The ionization energy of the aluminum (Al) atom is 5.99 eV. Silicon (Si) has an ionization energy of 8.15 eV. The ionization energy of phosphorus (P) is 10.49 eV. The ionization energy of sulfur (S) is 10.36 eV. In the gas phase, chlorine (Cl) has an ionization energy of 12.97 eV as a free atom. The ionization energy of argon (Ar) is 15.76 eV.